Benchmark for rutile GeO2 (P42/mnm)

Grüneisen parameter at 300 K
- calculated, r2SCAN, quasi-harmonic to first order: 1.24
- calculated, first-order quasi-harmonic phonons in HSE06 (with r2SCAN's k-mesh correction): 1.21
- calculated, PET-OMAD-S (machine-learned potential): 1.163
- calculated, DFT-PBEsol: 1.217
- calculated, DFT-r2SCAN: 1.25
- lab: 1.166 (rutile, 293 K, thermal, from Hill average bulk modulus, ultrasonic pulse)

Cohesive energy
- calculated, diffusion Monte Carlo on cohesion (with LDA's fixed nodes): 5.02 eV/atom
- calculated, DFT-PBE: 4.91 eV/atom
- calculated, DFT-r2SCAN: 5 eV/atom
- calculated, r2SCAN+rVV10: 5.16 eV/atom
- calculated, AFQMC on cohesion (with the RPA's size correction): 5.07 eV/atom
- calculated, the RPA on formation and cohesion (on r2SCAN's orbitals): 4.81 eV/atom
- lab: 4.9919 eV per atom (tetragonal, 0 K)

Transverse speed of sound
- calculated, PBE+D3(BJ): 4.571 km/s
- calculated, DFT-r2SCAN: 4.946 km/s
- calculated, RPBE: 4.561 km/s
- calculated, rev-vdW-DF2: 4.662 km/s
- calculated, PET-OMAD-S (machine-learned potential): 4.577 km/s
- calculated, PET-OMAD-S+D3(BJ) (machine-learned potential): 4.428 km/s
- calculated, DFT-HSE06: 4.925 km/s
- calculated, r2SCAN+D3(BJ)-ATM: 4.896 km/s
- calculated, DFT-PBEsol: 4.646 km/s
- calculated, PBE+D3: 4.232 km/s
- calculated, DFT (LDA): 4.71 km/s
- calculated, MACE-MPA-0 (machine-learned potential): 4.666 km/s
- calculated, r2SCAN, from the elastic constants: 4.89 km/s
- calculated, DFT-PBE: 4.538 km/s
- lab: 4.85 km/s (rutile, polycrystal)
- lab: 4.902 km/s (rutile, 293 K, Hill average of single-crystal elastic constants, ultrasonic pulse)
- lab: 4.9 km/s (rutile, 298 K)

Young's modulus
- calculated, DFT-HSE06: 377 GPa
- calculated, r2SCAN+D3(BJ)-ATM: 376.5 GPa
- calculated, SCAN: 367 GPa
- calculated, PET-OMAD-S (machine-learned potential): 325.2 GPa
- calculated, SevenNet-0 (machine-learned potential): 288.5 GPa
- calculated, vdW-DF3-opt2: 322 GPa
- calculated, DFT-PBE: 305.2 GPa
- calculated, DFT (LDA): 357 GPa
- calculated, PBE0: 379 GPa
- calculated, PET-OMAD-S+D3(BJ) (machine-learned potential): 312.2 GPa
- calculated, MACE-MPA-0+D3(BJ) (machine-learned potential): 333.3 GPa
- calculated, r2SCANh: 392 GPa
- calculated, DFT-PBEsol: 333.7 GPa
- calculated, DFT-r2SCAN: 373 GPa
- lab: 378 GPa (tetragonal, isotropic average)

Thermal expansion at 300 K
- calculated, DFT-r2SCAN: 5.4 10⁻⁶/K
- calculated, PET-OMAD-S (machine-learned potential): 5.375 10⁻⁶/K
- calculated, r2SCAN, quasi-harmonic to first order: 5.3 10⁻⁶/K
- calculated, first-order quasi-harmonic phonons in HSE06 (with r2SCAN's k-mesh correction): 5.2 10⁻⁶/K
- calculated, DFT-PBEsol: 5.588 10⁻⁶/K
- calculated, fully quasi-harmonic phonons in HSE06 (with r2SCAN's k-mesh correction): 5.3 10⁻⁶/K
- lab: 4.51 10⁻⁶/K (tetragonal, 300 K, directional average)

Poisson's ratio
- calculated, DFT-PBE: 0.248
- calculated, DFT-PBEsol: 0.258
- calculated, DFT (LDA): 0.264
- calculated, RPBE: 0.236
- calculated, PBE0: 0.253
- calculated, DFT-HSE06: 0.253
- calculated, r2SCAN0: 0.255
- calculated, vdW-DF3-opt2: 0.258
- calculated, r2SCAN+D3: 0.256
- calculated, BEEF-vdW: 0.242
- calculated, HSE06+D3: 0.257
- calculated, CHGNet 0.3.0 (machine-learned potential): 0.272
- calculated, DFT-r2SCAN: 0.253
- calculated, rev-vdW-DF2: 0.237
- lab: 0.26 (tetragonal)

Band gap
- calculated, DFT-PBEsol: 1.56 eV
- calculated, GW (G0W0@r2SCAN): 4.30 eV
- calculated, vdW-DF3-opt1: 1.34 eV
- calculated, GW (G0W0@LDA): 3.66 eV
- calculated, GW (G0W0@PBEsol): 3.67 eV
- calculated, PBE0: 4.33 eV
- calculated, HISS: 5.08 eV
- calculated, DFT-PBE: 1.26 eV
- calculated, GW (G0W0@PBE): 3.50 eV
- calculated, mBJ: 3.53 eV
- calculated, DFT-r2SCAN: 2.40 eV
- calculated, sX-LDA: 3.61 eV
- calculated, LDA+U: 1.47 eV
- calculated, DFT (LDA): 1.55 eV
- lab: 4.6 eV (rutile)
- lab: 4.68 eV (rutile, 10 K, optical absorption)
- lab: 5.35 eV (optical gap, rutile, direct-allowed transition)

Heat capacity at 300 K
- calculated, r2SCAN, quasi-harmonic to first order, at constant pressure, with the electrons' part, if any: 51.3 J/(K mol GeO2)
- calculated, DFT-r2SCAN: 51.3 J/(K mol GeO2)
- calculated, PET-OMAD-S (machine-learned potential): 52.5 J/(K mol GeO2)
- calculated, first-order quasi-harmonic phonons in HSE06 (with r2SCAN's k-mesh correction): 51 J/(K mol GeO2)
- calculated, DFT-PBEsol: 52.35 J/(K mol GeO2)
- lab: 50.166 J/(mol K) (heat capacity, crII, 298.15 K)
- lab: 50.4 J/(mol K) (heat capacity, rutile, 293 K)
- lab: 11.976 cal/(mol K) (heat capacity, tetragonal, 298 K)

Lattice constant a
- calculated, r2SCANh: 4.393 Å
- calculated, BLYP: 4.537 Å
- calculated, DFT-PBEsol: 4.426 Å
- calculated, DFT-HSE06: 4.409 Å
- calculated, RPBE: 4.537 Å
- calculated, rVV10: 4.501 Å
- calculated, vdW-DF-cx: 4.428 Å
- calculated, PBE+D3: 4.453 Å
- calculated, revPBE+D3: 4.451 Å
- calculated, DFT (LDA): 4.384 Å
- calculated, PBE0: 4.407 Å
- calculated, BEEF-vdW: 4.493 Å
- calculated, DFT-PBE: 4.486 Å
- calculated, DFT-r2SCAN: 4.414 Å
- lab: 4.396 Å (298 K, X-ray powder diffraction)
- lab: 4.407 Å (powder)
- lab: 4.395 Å (diffraction)
- lab: 4.397 Å (diffraction)

C44
- calculated, MS2: 155 GPa
- calculated, DFT-HSE06: 158 GPa
- calculated, PBEsol+D3(BJ): 133.1 GPa
- calculated, CHGNet 0.3.0 (machine-learned potential): 112 GPa
- calculated, DFT-PBE: 130.1 GPa
- calculated, DFT-PBEsol: 142 GPa
- calculated, r2SCAN+rVV10: 161 GPa
- calculated, revTPSS: 146 GPa
- calculated, BEEF-vdW: 130 GPa
- calculated, DFT-r2SCAN: 159.1 GPa
- calculated, PBE0: 158 GPa
- calculated, BLYP: 120 GPa
- calculated, HSEsol: 166 GPa
- calculated, DFT (LDA): 152 GPa
- lab: 161.5 GPa (single crystal, ultrasonics)